First-principles data

| Compound | Space group | System | measured | Theory | Calculated E_gap [eV] |
|---|---|---|---|---|---|
| MgIn2SiP4 | Pmn21 | start: r²SCAN | - | GW (G₀W₀@r2SCAN) | 2.59 |
| Ba | Fm-3m | - | Ba (Im-3m): band gap 0 eV (a metal, no gap) | PBE+SOC | 0.00 |
| Y2NiSi2 (yttrium nickel silicide) | Amm2 | - | - | r2SCAN | 0.00 |
| RbBa2InS4 | Ama2 | - | - | r2SCAN | 2.93 |